Simulation summary

We ran r²SCAN+rVV10 shifted to the HSE06 gap on thallium iron selenide (TlFeSe2) (C2/m) and found that its static refractive index n(0) is 3.00, its ion-clamped dielectric constant is 9.03, its index of refraction n for 589 nm light is 3.99, its optical birefringence (λ → ∞) is 0.171, its double refraction for 589 nm light is 0.356 and its E_onset (direct absorption, α = 1/μm) is 1.97 eV.

When the V-Cr compound VCr (Imma) is calculated with r²SCAN (remark: The state that began with all its spins parallel has lost its moments, and lies 9.5 meV per spin above this order in r2SCAN, which is far less than parallel spins do in the model. So its spins don't follow the model, and none of these values can be relied on), the Neel temperature is 747 K, the mean-field critical temperature is 1250 K, the Curie–Weiss θ is -2350 K and the spin-wave bandwidth is 530 meV.

When bismuth chromium aluminum oxide (Bi2CrAlO6) (R3) (fixed Bi2CrGaO6 cell) is calculated with r²SCAN, the minimum optical phonon frequency ω_min at the Γ point (imaginary modes negative) is 72.84 cm-1.

When scandium iridium germanide (Sc4Ir7Ge6) (Im-3m) is calculated with r²SCAN, the elastic modulus c11 is 346 GPa, the elastic modulus c12 is 117 GPa and the elastic modulus c44 is 111 GPa.

When dysprosium iron oxide (DyFeO3) (Pnma) is calculated with r²SCAN0 (remark: in its own antiferromagnetic order; 4f moments left out), the magnetic moment per atom is 0.00 Bohr magnetons per atom.

When H at an interstitial site adjacent to an As-for-Te substitution in zincblende CdTe is calculated with HSE06, the binding energy of the complex (> 0 is attractive) for As_Te^-1 + H_i^+1 → (As_Te–H_i)^0 is 1.15 eV.

We ran r²SCAN on Nb3Mn8Rh (P3m1) and found that its g(EF) is 0.74 per eV per atom.

We ran r²SCAN+rVV10 on barium strontium calcium sulfide (Ba2Sr3CaS6) (C2/m) and found that its bulk modulus is 52 GPa.

We ran HSE06 on a vacant O site adjacent to a Cl-for-O substitution in m-ZrO2 (remark: Cl_O–v_O(+5) may not be converged) and found that its defect magnetic moment μ in the q = +5 state is 0 μ_B.

We ran r²SCAN on the (001) surface of Sr3MoN4 (C2/c) (ending in Sr over N) and found that its occupied surface-state level above the bulk VBM is 0.15 eV, its lowest empty surface level below the bottom of the conduction band is 0.13 eV and its tensile surface stress τ averaged over in-plane directions is 1.0 N/m.

We ran r²SCAN+DMFT at 600 K with a fixed double counting, paramagnetic on Ti4As3 (I-43d) and found that its PM-state E_gap (DMFT) is 0.0 eV, its m*/m_band (DMFT) is 1.23, its Sommerfeld coefficient γ per formula unit from DMFT is 19.1 mJ/(mol K²), its largest equal-time local moment ⟨m_z²⟩^(1/2) from dynamical mean-field theory (DMFT) is 1.61 μ_B and its largest long-time local moment (z component, paramagnetic DMFT) is 0.17 μ_B.

We ran r²SCAN on the Ca-Mg-Pd compound Ca6MgPd2 (Immm) and found that its average Bader volume per Ca atom is 19.9 Å³, its average Bader volume per Mg atom is 56.9 Å³ and its average Bader volume per Pd atom is 49.8 Å³.

When conduction electrons in calcium yttrium silver selenide (CaYAgSe3) (P2_1/m) is calculated with HSE06 + SOC, the S at carrier concentration 1e+18 cm⁻³ and T = 600 K is -504 uV/K, the S at carrier concentration 1e+19 cm⁻³ and T = 600 K is -308 uV/K and the S at carrier concentration 1e+20 cm⁻³ and T = 600 K is -132 uV/K.

When the Zr-Pd-Pt compound ZrPd2Pt5 (I4/mmm) is calculated with PBEsol + SOC, the phonon energy at 50% accumulation of the 77 K electrical resistivity is 13 meV.

When WN (Cm) is calculated with r²SCAN, the bulk modulus is 361 GPa. When WN (P-6m2) is measured, the bulk modulus is 342 GPa (powder, hydrostatic volume compression).

We ran r²SCAN+rVV10 on Al–Si–O–N glass (27.8 at.% Al, 15 at.% Si, 28.6 at.% O and 28.6 at.% N) (remark: a learned potential made the glass; this method failed its lab check; its conductivities tend to be low) and found that its κAF(600 K) is 1.72 W/m·K.